compound; symmetry; case; experiment; method; remark; top optical phonon [cm⁻¹]
3R-tantalum disulfide; -; -1% uniaxial strain along [0001]; unstrained TaS2 (2H, P63/mmc): highest zone-centre phonon = 400 cm⁻¹ (Raman spectroscopy); rVV10; without LO-TO splitting; 386
Hg2Ge2P3Bi; C2; -; -; PET-MAD-S 1.6 (machine-learned potential); without LO-TO splitting; 342
KHAs2O6; P21/c; -; -; r2SCAN; without LO-TO splitting; 3225
CuAu-ordered copper aluminum diselenide; -; -; -; HSE06+D3; without LO-TO splitting; 384
In4ZnSb4S; R3m; -; -; PBEsol; without LO-TO splitting; 291
In3Zr; I4/mmm; +2.4% biaxial strain in the (001) plane; -; PET-MAD-S 1.6 (machine-learned potential); without LO-TO splitting; 166
V2YK3O8; P-3m1; -; -; r2SCAN; without LO-TO splitting; 965
Sn2GaFe3; P6/mmm; -; -; MACE-MPA-0 (machine-learned potential); "not the ground state; without LO-TO splitting"; 216
FeTa5; P4/mmm; -; -; HSE12s; "doubtful: it relaxed to a cell whose proportions differ from the given one's by over 8%; without LO-TO splitting"; 227
ordered Ba0.5Ca0.5S; R-3m; -0.8% biaxial strain in the (0001) plane; -; WC; without LO-TO splitting; 250
ZnBiSbO; P4/nmm; -; -; MACE-MPA-0 (machine-learned potential); without LO-TO splitting; 311
Ba3Mg4La; P4/mmm; -; -; PBEsol; without LO-TO splitting; 176
palmierite-type Nb2Ba3O8; -; -; -; r2SCAN; without LO-TO splitting; 856
InCu2LaO4; P-3m1; -3% biaxial strain in the (0001) plane; -; SevenNet-0 (machine-learned potential); without LO-TO splitting; 757
ZnBe3Te4; P-43m; -; -; GFN1-xTB (tight binding); without LO-TO splitting; 621
RbF·H2O; Pnma; -; -; r2SCAN; without LO-TO splitting; 3327
NaLi2O9; Imm2; -; -; PBEsol; without LO-TO splitting; 1085
rock-salt indium phosphide; Fm-3m; -; InP (F-43m): highest zone-centre phonon = 304 cm⁻¹ (at room temperature, by Raman scattering, on a single crystal); r2SCAN; without LO-TO splitting; 157
AlB4N3P2; R3m; -2% biaxial strain in the (0001) plane; -; PBEsol; without LO-TO splitting; 1077
MgTaPd6; P4/mmm; -; -; HSE06; without LO-TO splitting; 240
Pt3CoO6; Cmmm; -; -; r2SCAN; "not the ground state; without LO-TO splitting"; 738
Al3Pt2; R-3m; -; -; MACE-MPA-0 (machine-learned potential); without LO-TO splitting; 302
InSiTe3; P-31m; -1.6% uniaxial strain along [1-100]; -; r2SCAN+D3(BJ); without LO-TO splitting; 490
Ba2AgAuAs2; P-6m2; -; -; PBEsol; without LO-TO splitting; 171
PdSiSeS2; C2/m; -; -; r2SCAN+rVV10; without LO-TO splitting; 556
WMoSi2C4; P3m1; -; -; PET-OMAD-S (machine-learned potential); without LO-TO splitting; 792
GaCaSr2N3; P4/mmm; +1.8% shear strain between [110] and [001]; -; SOGGA; without LO-TO splitting; 806
AlGa2ZnCa; I-4m2; +1.5% biaxial strain in the (001) plane; -; r2SCAN; without LO-TO splitting; 275
KSb4F13; I-4; -; -; r2SCAN; without LO-TO splitting; 578
Pd3W; I4/mmm; at 10 GPa; -; PET-OMat-S (machine-learned potential); without LO-TO splitting; 226
hanawaltite (Hg7O3Cl2); -; -; -; r2SCAN; without LO-TO splitting; 563
SnTi3O8; P2; -; -; r2SCAN; without LO-TO splitting; 804